{"formula": "zinc-blende cadmium(II) sulfide", "sg": "F4̄3m, #216", "case": "external pressure of 4 GPa", "experiment": "CdS (phase not stated) at ambient pressure: electron mass 0.21 m_e (averaged effective mass)", "xc": "PBE", "mean electron mass [electron masses]": 0.13}
{"formula": "ScAl₂N₃", "sg": "P3m1, #156", "case": "uniaxially strained by +1% along [0001]", "xc": "GLLB-SC", "mean electron mass [electron masses]": 1.18}
{"formula": "GaAlBP₃", "sg": "P3m1, #156", "xc": "PBEsol", "mean electron mass [electron masses]": 0.39}
{"formula": "SrAlGeH", "sg": "P3m1", "xc": "GLLB-SC", "mean electron mass [electron masses]": 0.25}
{"formula": "BaSrF₄", "sg": "P4/mmm, #123", "xc": "PBEsol", "mean electron mass [electron masses]": 0.53}
{"formula": "Zn₂SSe", "sg": "P4̄m2, #115", "case": "(110) biaxial strain, ε = -1.5%", "xc": "PBE+D3(BJ)", "mean electron mass [electron masses]": 0.14}
{"formula": "TlLaSe₂", "sg": "R3̄m, #166", "xc": "r2SCAN+rVV10", "mean electron mass [electron masses]": 1.25}
{"formula": "Pb₂HfTiO₆", "sg": "P4mm, #99", "case": "(001) biaxial strain, ε = +2%", "xc": "PBEsol", "remark": "doubtful", "mean electron mass [electron masses]": 0.31}
{"formula": "Cs2SnBr4Cl2", "sg": "I4/mmm", "xc": "optB88-vdW", "mean electron mass [electron masses]": 0.37}
{"formula": "CaZnBeN₂", "sg": "P3m1, #156", "xc": "r2SCAN", "mean electron mass [electron masses]": 0.56}
{"formula": "zinc-blende boron monophosphide", "sg": "F4̄3m, #216", "case": "shear strain of +2.25% between the [110] and [001] directions", "experiment": "unstrained BP (zincblende, F-43m): electron mass 0.67 m_e (300 K)", "xc": "optB88-vdW", "remark": "doubtful", "mean electron mass [electron masses]": 0.33}
{"formula": "wurtzite beryllium sulphide", "xc": "GLLB-SC", "mean electron mass [electron masses]": 0.43}
{"formula": "K₃Au₃Bi₂", "sg": "R3̄m, #166", "xc": "r2SCAN+rVV10", "mean electron mass [electron masses]": 0.19}
{"formula": "Sn₂Ge₂SeTe₃", "sg": "Cm, #8", "case": "uniaxially strained by +0.8% along [001]", "xc": "AM05", "mean electron mass [electron masses]": 0.18}
{"formula": "ZrCO₄", "sg": "I4₁/amd, #141", "xc": "r2SCAN", "remark": "doubtful", "mean electron mass [electron masses]": 3.79}
{"formula": "Al₂BP₃", "sg": "I4̄m2, #119", "case": "uniaxially strained by +1% along [100]", "xc": "r2SCAN", "mean electron mass [electron masses]": 0.34}
{"formula": "Al₂GaAs₃", "sg": "Cc, #9", "xc": "PBEsol", "remark": "doubtful", "mean electron mass [electron masses]": 0.32}
{"formula": "NaCuZrS3", "sg": "Cmcm", "xc": "r2SCAN", "mean electron mass [electron masses]": 0.82}
{"formula": "Zn₂STe", "sg": "R3m, #160", "case": "uniaxial [0001] strain of -1.5%, laterally clamped", "xc": "PBE+U", "mean electron mass [electron masses]": 0.15}
{"formula": "Ca₃S₂Br₂", "sg": "R3̄m, #166", "xc": "HSE06 with spin-orbit coupling where it matters", "mean electron mass [electron masses]": 0.76}
{"formula": "LaSc₂BiO₆", "sg": "R32, #155", "xc": "PBEsol", "mean electron mass [electron masses]": 0.48}
{"formula": "2H-zinc(II) sulfide", "case": "(0001) biaxial strain, ε = -1%", "experiment": "unstrained ZnS (P63mc): electron mass 0.28 m_e (experimental value quoted from Madelung's 1992 compilation)", "xc": "r2SCAN", "mean electron mass [electron masses]": 0.20}
{"formula": "In2O3", "sg": "Pbcn", "experiment": "In2O3 (cubic, Ia-3): electron mass 0.3 m_e", "xc": "revTPSS", "mean electron mass [electron masses]": 0.12}
{"formula": "MoO2S", "sg": "Amm2", "xc": "r2SCAN+D4", "mean electron mass [electron masses]": 0.17}